First-principles data

Ag4SiGeS6 (space group P1), -2% uniaxial strain along [100]; mBJ; calculated Eg: 1.8 eV
rhombohedral W2Co3Ni3 (10-10) (space group R32), film 3.9 angstroms in thickness; r²SCAN+rVV10; calculated Eg: 0.0 eV
T′-La2CuO4 (space group I4/mmm), -1% biaxial strain in the (001) plane; DFT (PBEsol); calculated Eg: 0.0 eV
zircon-type HfSiO4; hybrid DFT (HSE06); calculated Eg: 7.3 eV; vs experiment: HfSiO4 (amorphous): band gap 6.0 eV
YIr2B2 (space group Fddd); hybrid DFT (HSE06); calculated Eg: 0.0 eV
Zn2Be8PoTe9 (space group Cm); HSE06 with spin-orbit coupling; calculated Eg: 1.9 eV
rhombohedral Sc3InS6 (space group R3); hybrid DFT (HSE06); calculated Eg: 2.4 eV
rhombohedral Pa2O4F (space group R-3m); hybrid DFT (HSE06); calculated Eg: 0.0 eV
monoclinic Ca3Ga2Ge4O14 (space group C2); hybrid DFT (HSE06); calculated Eg: 5.1 eV
orthorhombic CClF3 (space group Cmc21); N12; calculated Eg: 6.9 eV
rhombohedral VSe2 (space group R3m), at a pressure of 2 GPa; HSE06+D3(BJ); calculated Eg: 0.3 eV
tetragonal RbAlSiO4 (space group I-4), lattice parameters set to KAlSiO4 values; hybrid DFT (HSE06); calculated Eg: 6.5 eV
monoclinic Hf3Se4Te2 (space group C2/m); DFT (r2SCAN); calculated Eg: 0.2 eV
monoclinic Na4CaSi2Se6 (space group C2); hybrid DFT (HSE06); calculated Eg: 3.7 eV
hexagonal MgScNi (10-10) (space group P-62m), film 18.2 angstroms in thickness; DFT (PBEsol); calculated Eg: 0.0 eV
monoclinic Ba2LaBiO6 (space group C2/m); GW (G0W0 from r²SCAN); calculated Eg: 3.9 eV; vs experiment: band gap 1.6 eV (optical absorption)
Ag2PbPuBr8 (space group P-1); hybrid DFT (HSE06); calculated Eg: 0.9 eV
BaPdAg2Ga4 (space group R-3m); DFT (r2SCAN); calculated Eg: 0.0 eV
Na3LaAs2 (space group P-3m1); hybrid DFT (HSE06); calculated Eg: 1.4 eV
monoclinic Al3GeCN3 (space group Pm); hybrid DFT (HSE06); calculated Eg: 4.2 eV
monoclinic Bi3AuS5 (space group C2/m); hybrid DFT (HSE06); calculated Eg: 0.5 eV
orthorhombic HfAu4Ga (space group Cmmm); DFT (r2SCAN); calculated Eg: 0.0 eV
orthorhombic TmCuS2 (space group Pnma); r²SCAN+rVV10 (remark: 4f levels left out); calculated Eg: 1.9 eV
rhombohedral HgGa4Sb4Te (space group R3m), uniaxially strained by -2% along [11-20]; mBEEF; calculated Eg: 0.0 eV